Computed values

Q: What does r²SCAN+U and HSE06 give for Ba3Zr2MoO9 (C2/m)?
A: The low-frequency dielectric constant is 36.6.

Q: What does r²SCAN+rVV10 give for C₁₀H₈CdClN₃O₂ (P1̄)?
A: The C11 is 20.6 GPa, the C12 is 8.6 GPa, the C13 is 8.4 GPa, the C22 is 15.4 GPa, the C23 is 6.6 GPa and the C33 is 30.9 GPa.

Task: estimate the r2SCAN meta-GGA result for a neutral scandium vacancy (next to 3 As, 1 Sb and 2 Te) in Sc₆Sb₂As₃Te (C2/m) (36-atom supercell).
Answer: mean density of states in a window of roughly ±0.4 eV centred on EF 0.165 states/eV per atom

Task: estimate the r2SCAN meta-GGA result for Sr₂Cu₃SnGe₄ (P4̄m2).
Answer: average net Bader charge per Sr atom 1.38 e, average net Bader charge per Cu atom -0.22 e, average net Bader charge per Sn atom 0.13 e and average net Bader charge per Ge atom -0.55 e

Q: What does HSE06 hybrid DFT give for rock-salt sodium fluoride (Fm3̄m)?
A: The calculated bandgap energy is 8.64 eV.
In the lab, it shows a band gap of 11.6 eV (NaCl structure).

Q: What does r²SCAN+U give for KFe(CO₃)₂ (R3̄)?
A: The principal EFG component Vzz at the K site is -2.71 ×10²¹ V/m², the ηQ(K) is 0.00, the unsigned quadrupole coupling constant (QCC) of K is 3.94 MHz, the highest pure quadrupole resonance frequency of potassium is 1.97 MHz, the principal EFG component Vzz at the Fe site is 1.14 ×10²¹ V/m² and the ηQ(Fe) is 0.04.

Task: estimate the DFT (PBEsol) result for Tl2YBiS4 (P2/m) (P2/m order with 46% unlike pairs).
Answer: atomic volume 25.7 Å³/atom

Task: estimate the HSE06 hybrid DFT result for chalcopyrite copper aluminum diselenide.
Answer: calculated minimum vertical gap between the valence and conduction bands 2.28 eV and calculated Eg (with SOC) 2.26 eV
In experiments on it, the band gap is 2.5 eV (optical absorption and thermoreflectance) and the band gap is 2.6 eV.

Q: What does r2SCAN meta-GGA give for Mg4Pd2AgAu (R-3m)?
A: The unscreened free-electron (Drude) plasma energy is 7.75 eV, the smallest eigenvalue of the unscreened plasma frequency tensor is 7.67 eV, the energy of the lowest-lying plasmon is 13.91 eV, the −Re(ε)/Im(ε) at a wavelength of 633 nm is 2.1, the αs (opaque sample) is 19 % and the visible transmittance T_vis at a film thickness of 10 nm is 41 %.

Q: What does r2SCAN meta-GGA give for YGe₃ (Cmcm)?
A: The imaginary part of the dielectric constant due to interband transitions at 0.5 eV is 66, the imaginary part of the dielectric constant due to interband transitions at 0.75 eV is 44, the imaginary part of the dielectric constant due to interband transitions at 1 eV is 44, the imaginary part of the dielectric constant due to interband transitions at 1.25 eV is 39, the imaginary part of the dielectric constant due to interband transitions at 1.5 eV is 28 and the imaginary part of the dielectric constant due to interband transitions at 2 eV is 19.

Q: What does r2SCAN meta-GGA give for Ho₂(C₂O₄)(HPO₃)₂·4H₂O (P1̄)?
A: The conduction-band density-of-states effective mass is 11 m_e, the effective conduction band density of states (300 K) is 9e+20 cm⁻³, the energy of the next conduction band above the lowest one is 2.46 eV, the mh* is 12 m_e, the hole density-of-states effective mass is 12 m_e and the effective density of states in the valence band at 300 K is 1.1e+21 cm⁻³.

Task: estimate the r²SCAN+rVV10 result for BaSr₂CaSnSeS₄ (P1).
Answer: G-modulus 28 GPa and elastic modulus (E) 70 GPa

Task: estimate the r²SCAN+rVV10 and r²SCAN result for Bi₂GeS₄ (Pnma).
Answer: Frohlich coupling strength for holes 1.34, stabilisation energy of the hole polaron 38 meV, hole effective mass including the polaron correction 1.3 m_e and average energy of the polar longitudinal-optic modes 28 meV

Task: estimate the HSE06 hybrid DFT result for a (110) slab of CuAlTeSe (Cc) (outermost layer Cu, subsurface Te and Cu, from the bulk band edges).
Answer: CBM depth below vacuum 3.34 eV

Q: What does r2SCAN meta-GGA give for La₄ZrN₅ (I4)?
A: The G-modulus is 69.9 GPa, the elastic modulus (E) is 177 GPa, the Poisson coefficient is 0.27, the mass density is 6.91 g/cm3, the incompressibility K is 125 GPa and the elastic anisotropy (universal index) is 0.15.

Task: estimate the r²SCAN+rVV10 result for rhombohedral MoS₂(0001) on a tetragonal CaHCl(001) substrate.
Answer: work of separation 0.237 J m-2, shortest interatomic distance across the interface 3.43 Å and interfacial dipole 0.0504 eV